Computed values

monoclinic strontium zirconium tantalum oxide Sr$_2$ZrTaO$_6$ (C2/m)
functional: DFT-r2SCAN
E$_{hull}$: 47 meV/atom
atomisation energy per atom: 6.77 eV atom⁻¹
N(E$_F$): 0.22 per eV per atom
bare Sommerfeld coefficient: 5.2 mJ/(mol K²)
D$_{calc}$: 6.68 g/cm3
E$_{form}$ (SOC): -3.346 eV atom⁻¹

cubic Cs$_4$SiTe$_4$ (P$\bar{4}$3n)
functional: r²SCAN+rVV10
S$_{vib}$ at 50 K: 133.2 J/(mol K)
S$_{vib}$ at 100 K: 252.0 J/(mol K)
S$_{vib}$ at 200 K: 391.5 J/(mol K)
S$_{vib}$ at 298 K: 477.0 J/(mol K)
S$_{vib}$ at 600 K: 631.8 J/(mol K)
S$_{vib}$ at 1000 K: 746.1 J/(mol K)

cubic nickel tin nitride Ni$_3$SnN (Pm$\bar{3}$m), -3% biaxial strain in the (111) plane
functional: PBEsol+DMFT
Sommerfeld parameter γ: 8.625 mJ/(mol K²)

cubic Sr-Cu-Sn compound Sr$_3$Cu$_4$Sn$_4$ (I$\bar{4}$3m)
functional: DFT-r2SCAN
E$_{hull}$: 119 meV/atom
atomisation energy per atom: 3.43 eV atom⁻¹
N(E$_F$): 0.44 per eV per atom
bare Sommerfeld coefficient: 11.3 mJ/(mol K²)
D$_{calc}$: 6.25 g/cm3
E$_{form}$ (SOC): -0.341 eV atom⁻¹

tetragonal Nb-Ni-Mg compound NbNi$_2$Mg (P4/mmm)
functional: PBEsol+DMFT
Sommerfeld parameter γ: 7.868 mJ/(mol K²)

cubic Sc$_6$Mg$_2$CN (Fm$\bar{3}$m)
functional: DFT-r2SCAN
E$_{hull}$: 0.0 meV/atom
atomisation energy per atom: 4.65 eV atom⁻¹
N(E$_F$): 0.53 per eV per atom
bare Sommerfeld coefficient: 12.4 mJ/(mol K²)
D$_{calc}$: 3.01 g/cm3

Ni3Fe2V(PO4)6 (R3)
functional: r²SCAN+U
E$_{hull}$: 109 meV/atom
N(E$_F$): 0.18 per eV per atom
bare Sommerfeld coefficient: 15.5 mJ/(mol K²)
D$_{calc}$: 3.59 g/cm3

tetragonal yttrium cobalt iridium phosphide Y$_2$CoIr$_3$P$_4$ (P$\bar{4}$m2)
functional: DFT-r2SCAN
E$_{hull}$: 75 meV/atom
atomisation energy per atom: 5.84 eV atom⁻¹
N(E$_F$): 0.41 per eV per atom
bare Sommerfeld coefficient: 9.7 mJ/(mol K²)
D$_{calc}$: 9.85 g/cm3
E$_{form}$ (SOC): -1.043 eV atom⁻¹

monoclinic Sc$_4$Zr$_2$N$_3$S$_3$ (C2/c)
functional: DFT-r2SCAN
E$_{hull}$: 47 meV/atom
atomisation energy per atom: 6.27 eV atom⁻¹
N(E$_F$): 0.26 per eV per atom
bare Sommerfeld coefficient: 7.3 mJ/(mol K²)
D$_{calc}$: 4.77 g/cm3

orthorhombic strontium magnesium oxide SrMg$_2$O$_3$ (Immm)
functional: PET-MAD, harmonic, on a structure that the potential relaxed and DFT didn't
ω$_{upper}$/ω$_{lower}$ of the lowest phonon gap (MLIP, 1 if none): 1
zero-point vibrational energy (ZPVE) from a machine-learning interatomic potential: 64.2 meV/atom
MLIP vibrational entropy S$_{vib}$ at 298 K: 111.0 J/(mol K)

Fe6GeB2 (Immm)
functional: DFT-r2SCAN
E$_{hull}$: 90 meV/atom
atomisation energy per atom: 5.01 eV atom⁻¹
N(E$_F$): 0.56 per eV per atom
bare Sommerfeld coefficient: 11.79 mJ/(mol K²)
D$_{calc}$: 7.63 g/cm3

rhombohedral MgGeO$_3$ (magnesium metagermanate) (R32)
functional: DFT-r2SCAN
lowest optical-branch frequency at the BZ center (negative for an imaginary mode): 221.8 1/cm
mean coefficient of linear thermal expansion at T = 300 K: 6.725 10⁻⁶/K
overall Grueneisen parameter (T = 300 K): 1.326
Cp (300 K): 88.10 J/(mol K)
absolute entropy at 298.15 K: 67.00 J/(mol K)
lab value: MgGeO3 (R-3): linear thermal expansion coefficient = 7.77 10⁻⁶/K (333 K, X-ray powder diffraction); MgGeO3 (phase not stated): standard entropy = 70.5 J/(mol K) (298 K)